Within RPBE, a (11$\bar{2}$0) slab of C$_{2}$SiTi (No. 156) (slab thickness = 9.7 Å) (remark: doubtful: it includes the strain energy of another functional's geometry) is found to have a surface energy per unit area of 1.63 J m⁻².
Within DFT-r2SCAN, As$_{2}$Mo (No. 12) is found to have a cell volume per atom of 17.0 Å³/atom. As measured, As2Mo (C2) has a volume of 16.77 Å³/atom (diffraction).
L12 LaPd$_{3}$ was studied in optB88-vdW, where its cell volume per atom equals 19.2 Å³/atom. Measurements on LaPd3 (Pm-3m) find a volume of 18.85 Å³/atom (diffraction).
F$_{2}$Hg (No. 62) was studied in r2SCAN+D4, where its density ρ equals 10.29 g/cm3 and its ΔE vs. competing phases equals -221 meV per atom.
The (100) surface of orthorhombic NiGe (Pnma) (5.4 Å film) was studied in DFT-r2SCAN, where its electron work function equals 4.60 eV.
Ca$_{2}$CoO$_{4}$ (No. 64) was studied in r2SCAN+U, where its calculated minimum direct band gap equals 0.57 eV.
BiHNa$_{4}$ (No. 36) was studied in r2SCAN with independent particles and r2SCAN's gap, where its ion-clamped dielectric constant within the independent-particle approximation (IPA) equals 7.87 and its variation of the optical absorption onset with polarisation equals 0.11 eV.
Within DFT-r2SCAN, Mn$_{2}$P$_{4}$Sr$_{3}$ (No. 12) is found to have a calculated energy gap of 0.73 eV.
ScPd2Ga (Fm-3m) was studied in DFT (LDA) (remark: without LO-TO splitting), where its highest-frequency Γ mode without LO–TO splitting equals 244 cm^-1.
Within DFT-r2SCAN, Ni3InH (Pm-3m) is found to have a highest Γ-point phonon frequency without LO–TO splitting of 589 cm^-1, a lowest optical phonon frequency of 152 cm^-1 and a H vibrational wavenumber (in phase with its own images) of 587 cm^-1.
Cl$_{6}$LiMn$_{2}$Na (No. 18) was studied in DFT-r2SCAN, where its largest local moment equals 4.45 Bohr magnetons, its magnetization equals 0.00 T and its energy by which FM order is favored over the best competing order equals -37 meV per magnetic atom.
YbCuAl (P-62m) was studied in DFT-PBEsol, where its thermal pressure coefficient at 300 K (PBEsol) equals 3.43 MPa/K.